{"compound": "monoclinic Ba₇Ca₂Mn₃Cr₂O₂₀", "space_group": "C2/m, No. 12", "method": "r²SCAN+U", "volume [Å³/atom]": 14.8}
{"compound": "tetragonal SrCuB₃As", "space_group": "I4/mmm, No. 139", "method": "r²SCAN", "volume [Å³/atom]": 13.7}
{"compound": "monoclinic tellurium(VI) oxide", "space_group": "C2/m, No. 12", "method": "r²SCAN+rVV10", "volume [Å³/atom]": 13.5, "expt.": "TeO3 (R-3c): volume = 11.27 Å³/atom (diffraction)"}
{"compound": "tetragonal nickel zirconium nitride (NiZr₂N₂)", "space_group": "I4/mmm, No. 139", "method": "r²SCAN", "volume [Å³/atom]": 12.1}
{"compound": "orthorhombic potassium copper thorium selenide (KCuThSe₃)", "space_group": "Cmcm, No. 63", "method": "r²SCAN+rVV10", "volume [Å³/atom]": 27.1}
{"compound": "tetragonal lanthanum nickel phosphide (LaNi₂P₂)", "space_group": "I4/mmm, No. 139", "method": "r²SCAN", "volume [Å³/atom]": 15.4, "expt.": "volume = 15.47 Å³/atom (diffraction)"}
{"compound": "orthorhombic Ce-Ni compound CeNi", "space_group": "Cmcm, No. 63", "method": "optB86b-vdW", "volume [Å³/atom]": 19.8}
{"compound": "tetragonal MgCdSi₂As₄", "space_group": "I4̄, No. 82", "method": "HSE", "volume [Å³/atom]": 23.7}
{"compound": "tetragonal Pb₂SnSiSb₄", "space_group": "I4̄, No. 82", "method": "GGA-PBEsol", "volume [Å³/atom]": 27.4}
{"compound": "trigonal silver nickel antimonide (AgNiSb₂)", "space_group": "P3̄m1, No. 164", "method": "GGA-PBEsol", "volume [Å³/atom]": 20.0}
{"compound": "ZnIn2", "space_group": "Fm-3m", "method": "AM05", "volume [Å³/atom]": 23.0}
{"compound": "orthorhombic Ir-Cu-Zn compound IrCu₅Zn₆", "space_group": "Cmmm, No. 65", "method": "r²SCAN", "volume [Å³/atom]": 12.7}
{"compound": "monoclinic Rb₂PoS₃", "space_group": "P2₁/c, No. 14", "method": "r²SCAN+rVV10", "volume [Å³/atom]": 34.2}
{"compound": "cubic Ti-Mn-Co-Sn compound TiMnCoSn", "space_group": "F4̄3m, No. 216", "system": "ε_biax = +3% in the (001) plane", "method": "r²SCAN", "volume [Å³/atom]": 14.2}
{"compound": "tetragonal sodium gallium telluride (NaGaTe₂)", "space_group": "I4̄2d, No. 122", "method": "HSE06+D3", "volume [Å³/atom]": 31.0}
{"compound": "orthorhombic holmium platinum telluride (Ho₅Pt₂Te₂)", "space_group": "Cmcm, No. 63", "method": "HSE", "volume [Å³/atom]": 28.4}
{"compound": "trigonal Cu-Au-Ag-In compound CuAu₂AgIn", "space_group": "P3m1, No. 156", "method": "BEEF-vdW", "volume [Å³/atom]": 20.1}
{"compound": "tetragonal zirconium copper antimonide (Zr₂CuSb₃)", "space_group": "P4̄m2, No. 115", "method": "PET-MAD-S 1.6 (machine-learned potential)", "volume [Å³/atom]": 22.3, "expt.": "volume = 22.51 Å³/atom (diffraction)"}
{"compound": "tetragonal InB₃Sb₄", "space_group": "P4̄m2, No. 115", "method": "GGA-PBEsol", "volume [Å³/atom]": 21.2}
{"compound": "SmAsSe", "space_group": "P4/nmm", "method": "r²SCAN", "volume [Å³/atom]": 23.3}
{"compound": "rhombohedral Cd₃Be₂Se₄Te", "space_group": "R3m, No. 160", "method": "PET-OMat-S (machine-learned potential)", "volume [Å³/atom]": 25.8}
{"compound": "orthorhombic Cr-Au-In compound CrAu₈In₂", "space_group": "Immm, No. 71", "method": "r²SCAN", "volume [Å³/atom]": 18.6}
{"compound": "monoclinic Ba-Cu-Au compound Ba₁₂CuAu₅", "space_group": "C2/m, No. 12", "method": "r²SCAN+rVV10", "volume [Å³/atom]": 47.9}
{"compound": "Cd3Ni2InO6", "space_group": "C2/m", "method": "r²SCAN", "volume [Å³/atom]": 11.8}